Computed values

With HSE06, we obtain for ordered CdSe0.5Te0.5 (space group P-4m2, tetragonal) (-0.75% [001] uniaxial strain) a calculated smallest direct gap of 1.333 eV, an energy relative to the unstrained cell of 0.171 meV/atom and a uniaxial stress, positive in tension of -0.190 GPa.

Calculations on Al3AuTi2 (space group P63/mmc, hexagonal) with r2SCAN yield an electrons per atom (filled shells, Ti 3d) of 2.9, a band centre from the Fermi level (filled shells, Ti 3d) of -1.27 eV, an electrons per atom (filled shells, Au 5d) of 9.5, a band centre from the Fermi level (filled shells, Au 5d) of -6.20 eV, an electrons per atom (filled shells, Al 3p) of 2.5 and a band centre from the Fermi level (filled shells, Al 3p) of -3.80 eV.

With PBEsol+DMFT, we obtain for GaNi2Y (space group R-3m, rhombohedral) a largest lasting moment of a d shell in the paramagnet of 0.033 μB, a largest instantaneous moment of a d shell of 0.986 μB and a mass enhancement of the quasiparticles of 1.177.

Calculations on Zr4BN (space group P-4m2, tetragonal) with r2SCAN yield a bulk modulus of 122 GPa.

With r2SCAN+rVV10, we obtain for Ba2GeSe4 (space group Ama2, orthorhombic) (at a temperature of 300 K) a lattice thermal conductivity (a) of 0.54 W/(m K), a lattice thermal conductivity (b) of 0.50 W/(m K) and a lattice thermal conductivity (c) of 0.56 W/(m K).

Calculations on a Sc-on-La antisite (Sc_{La}) in AlScLa2O6 (space group P21/c, monoclinic) with r2SCAN with HSE06 band edges yield a transition level above valence band (+2/0) of 0.67 eV, a transition level below conduction band (+2/0) of 5.24 eV, a transition level above valence band (0/-1) of 5.31 eV, a transition level below conduction band (0/-1) of 0.60 eV and a transition level above valence band (-1/-2) of 5.89 eV.

Calculations on Zn2Mg15La2 (space group R-3m, rhombohedral) with r2SCAN yield an absorption of a small sphere in water (400 to 700 nm) of 12 μm²/μm³ and an absorption of a small sphere in water (700 to 1350 nm) of 2.9 μm²/μm³.

Calculations on Al19Co6U2 (space group C2/m, monoclinic) with r2SCAN yield a states at the Fermi level per eV per atom of its element (U 6d) of 0.26, a states at the Fermi level per eV per atom of its element (U 5f) of 1.22, a states at the Fermi level per eV per atom of its element (Co 3d) of 0.34 and a states at the Fermi level per eV per atom of its element (Al 3p) of 0.13.

With HSE06 with spin–orbit coupling, we obtain for hole-type charge carriers in Hg2GeO4 (space group Fddd, orthorhombic) a Seebeck coefficient at 600 K (doping 1e+18 per cm³) of 824 μV/K, a Seebeck coefficient at 600 K (doping 1e+19 per cm³) of 625 μV/K, a Seebeck coefficient at 600 K (doping 1e+20 per cm³) of 427 μV/K and a Seebeck coefficient at 600 K (doping 1e+21 per cm³) of 233 μV/K.

Calculations on YCsSe2 (space group R3m, rhombohedral) with PBEsol yield an elastic constant C33 of 78.41 GPa, an elastic constant C44 of 19.76 GPa, a Poisson's ratio (Hill average) of 0.259, a longitudinal speed of sound in a polycrystal of 3.605 km/s, a transverse speed of sound in a polycrystal of 2.057 km/s and an elastic Debye temperature of 216.2 K.

Calculations on CuNiSrGe2 (space group I-4m2, tetragonal) with r2SCAN yield a states at the Fermi level of 0.53 per eV per atom.

With r2SCAN with HSE06 band edges, we obtain for Li at the Zn position (Li_{Zn}) in Zn2MgS3 (space group Imm2, orthorhombic) a transition level above valence band (0/-1) of 0.58 eV and a transition level below conduction band (0/-1) of 3.11 eV.

With r2SCAN, we obtain for P hopping between interstitial positions in 3C-SiC (q=+1, unpaired electrons: 2) (remark: If the spin changes on the way, to 0 unpaired electrons, the barrier in HSE06 could be as low as 2.20 eV; this method missed its lab check) a migration barrier (in all three dimensions) of 2.35 eV.

Calculations on a neutral Y vacancy (V_{Y}) in Sc4Y2Ge3O2 (space group I4/mmm, tetragonal) (33-atom cell, μ_i = μ_i(pure element)) with LDA (remark: doubtful: it includes the strain energy of another functional's geometry) yield a formation energy of 3.8 eV.

Calculations on Fe3Cr2SnP6O24 (space group P1, triclinic) with r2SCAN+U yield a mean Bader charge (Fe) of 2.05 e, a mean Bader charge (Cr) of 1.81 e, a mean Bader charge (Sn) of 2.75 e, a mean Bader charge (P) of 3.90 e and a mean Bader charge (O) of -1.50 e.

Calculations on Au2SrSi2 (space group I4/mmm, tetragonal) with r2SCAN yield an electrons per atom (filled shells, Au 5d) of 9.6, a band centre from the Fermi level (filled shells, Au 5d) of -5.66 eV, an electrons per atom (filled shells, Si 3p) of 3.1 and a band centre from the Fermi level (filled shells, Si 3p) of -3.75 eV.

With r2SCAN, we obtain for Fe4TiMg (space group F-43m, cubic) a magnetic moment of 1.2 μB/atom.

Calculations on VTaB4 (space group P6/mmm, hexagonal) with r2SCAN yield a states at the Fermi level per eV per atom of its element (Ta 5d) of 0.47, a states at the Fermi level per eV per atom of its element (V 3d) of 1.22 and a states at the Fermi level per eV per atom of its element (B 2p) of 0.096.

Calculations on brucite MgO2H2 (space group P-3m1, trigonal) with r2SCAN+rVV10 yield a volume of 8 Å³/atom. Experimentally, it has a volume of 8.15 Å³/atom (diffraction).

With r2SCAN+rVV10 shifted to the HSE06 gap, we obtain for K5Cs2O2Br3 (space group I4/mmm, tetragonal) a refractive index at long wavelengths of 1.67, an electronic permittivity of 2.77, a refractive index at 589 nm of 1.72, a birefringence at long wavelengths of 0.073, a birefringence at 589 nm of 0.103 and an onset of direct absorption at 1 per μm of 2.50 eV.

Calculations on BiCuPd14 (space group Amm2, orthorhombic) with r2SCAN yield a resistivity times mean free path along worst axis of 19.7 ×10⁻¹⁶ Ω m² and a spin polarisation of current of 1 %.

Calculations on conduction electrons in Mo3Se4S2 (space group P3m1, trigonal) with HSE06 with spin–orbit coupling yield a Seebeck coefficient at 300 K (doping 1e+18 per cm³) of -476 μV/K, a Seebeck coefficient at 300 K (doping 1e+19 per cm³) of -279 μV/K, a Seebeck coefficient at 300 K (doping 1e+20 per cm³) of -94 μV/K and a Seebeck coefficient at 300 K (doping 1e+21 per cm³) of -11 μV/K.

With r2SCAN+rVV10, we obtain for 1L-BiOCl on a PtTe2 electrode a unrelaxed work of separation of 0.218 J/m², a spacing of 3.411 Å, a work function of the contact of 4.393 eV and a change of vacuum level on adding the sheet of 0.111 eV.

Calculations on Mo2Sm2C3 (space group C2/m, monoclinic) with r2SCAN yield an electrons per atom (filled shells, Sm 5d) of 2.1, an electrons per atom (filled shells, Mo 4d) of 5.0, a band centre from the Fermi level (filled shells, Mo 4d) of -3.32 eV, an electrons per atom (filled shells, C 2p) of 3.1 and a band centre from the Fermi level (filled shells, C 2p) of -3.61 eV.